Calculated properties

KFeP in P4/nmm by r2SCAN => calculated band-gap energy 0.00 eV
Y3Mg2N4Cl in P-3m1, trigonal by r2SCAN => ΔEf -1.70 eV/atom
SrAlGe in P6_3/mmc, hexagonal by r2SCAN => atomic volume 25.5 Å3/atom
Cs3Sb2Br9 in P-3m1 by r2SCAN+rVV10, calibrated => antimony-121 chemical isomer shift -8.65 mm/s
MgGa2Te4 in I-4 by r2SCAN, of the electrons alone, at long wavelengths => optical anisotropy Δn 0.076, index of refraction (n) 2.781
Nb2Mo2O11 in C2, monoclinic by r2SCAN => theoretical density 4.34 g/cm^3, energy above the convex hull of competing phases 15 meV/atom, crystal binding energy relative to isolated atoms 6.13 eV/atom
LiAlSe2 in Pna2_1, orthorhombic by r2SCAN => magnetization M 0.00 μ_B/atom
LiSn in Pm-3m, wavelength: 800, thickness: 10 by PBEsol, from the optical spectrum => Drude plasma frequency 9.27 eV
Li2MnCl4 in Imma, orthorhombic by r2SCAN+U => theoretical density 2.42 g/cm^3, energy above the convex hull of competing phases -5 meV/atom
Zr3Ru3SbAs2 in P-62m by r2SCAN => atomic volume 17.3 Å3/atom
BiTeCl in P6_3mc, hexagonal by GW (G0W0 from PBE) => calculated minimum vertical band gap 1.766 eV; vs observed: band gap = 0.77 eV (an absorption edge that doping may raise slightly, at 5 K, by infrared transmission, on thin flakes)
chalcopyrite AgAlTe2 by PBE => lowest ω_opt(Γ) (< 0 if imaginary) 32.54 cm-1